Computed values

According to DFT (r2SCAN), LaSc3S6 in P21/m has an enthalpy of formation of -2.26 eV atom⁻¹.
At the DFT (PBEsol) level, tetragonal Sc₄Zr in No. 87 shows an enthalpy of formation of 0.02 eV atom⁻¹.
Experiment gives WSeS (P3m1) an optical gap of 1.89 eV (film, 1 layer, 4 K, reflectance contrast and photoluminescence). At the HISS+SOC level, WSeS in P-6m2 (2 + 2 superlattice) shows a computed band gap of 0.95 eV.
At the DFT (r2SCAN) level, tetragonal CeGdCu₂O₂Te₂ in No. 99 shows an energy above hull (E_hull) of 29 meV/atom, a cohesive energy of the solid of 5.25 eV atom⁻¹, a mass per unit volume of 7.58 g/cc and a formation energy E_f calculated with spin–orbit coupling (SOC) of -1.993 eV atom⁻¹.
At the DFT (r2SCAN) level, tetragonal Tl₂CaCdF₆ in No. 123 shows a Bader partial charge averaged over Tl sites of 0.88 e, a Bader partial charge averaged over Ca sites of 1.66 e, a Bader partial charge averaged over Cd sites of 1.49 e and a Bader partial charge averaged over F sites of -0.82 e.
At the DFT (r2SCAN) level, orthorhombic SrHN in No. 62 shows a lowest Γ-point phonon frequency excluding acoustic modes (imaginary reported as negative) of 84.64 cm^-1, an orientationally averaged electronic relative permittivity ε_r,∞ of 4.275 and a zero-frequency electronic refractive index (directional average) of 2.068.
At the r2SCAN + SOC level, orthorhombic SrY₂S₄ in No. 63 shows an undoped a-axis Seebeck coefficient at 900 K of -796 μV K⁻¹ and a S_b (undoped, 900 K) of -637 μV K⁻¹.
According to hybrid DFT (HSE06), rhombohedral K₄Rh₃IrS₈ in No. 166 has a computed band gap of 2.06 eV.